Simulation summary

Calculations on KF<sub>2</sub> in C2/m with r2SCAN+rVV10 yield a magnetic moment per atom of 0.00 μ_B/atom.
As measured, unstrained ZnTe (F-43m) has a thermal conductivity of 0.18 W/(cm K) (300 K, lattice part). As measured, unstrained ZnTe (cubic, F-43m) has a thermal conductivity of 0.18 W/(cm K) (300 K). Calculations on wurtzite ZnTe (uniaxial strain ε = +0.8% along [0001]) with DFT-PBEsol yield a softest optical mode frequency at q = 0 (negative if unstable) of 40.42 cm^-1, a κ<sub>l</sub>,avg (300 K) of 17.97 W m-1 K-1, a basal-plane (⊥ c) lattice thermal conductivity at T = 300 K of 18.05 W m-1 K-1, a lattice thermal conductivity κ<sub>L</sub> along c at 300 K of 17.80 W m-1 K-1 and a direction-averaged lattice contribution to the thermal conductivity at 300 K with every element isotopically pure of 18.64 W m-1 K-1.
Experimentally, TiS2 (hexagonal, P-3m1) has a formation enthalpy of -407.1 kJ/mol (298 K). Calculations on TiS<sub>2</sub> in I4<sub>1</sub>/amd with TPSS (remark: doubtful: it includes the strain energy of another functional's geometry) yield a heat of formation of -1.18 eV atom⁻¹.
Measurements on Pt3Ti (Pm-3m) find a volume of 14.80 Å³/atom (diffraction). Calculations on L12 Pt<sub>3</sub>Ti in Pm-3m with DFT (r2SCAN) yield a mean atomic volume of 15.2 Å³/atom.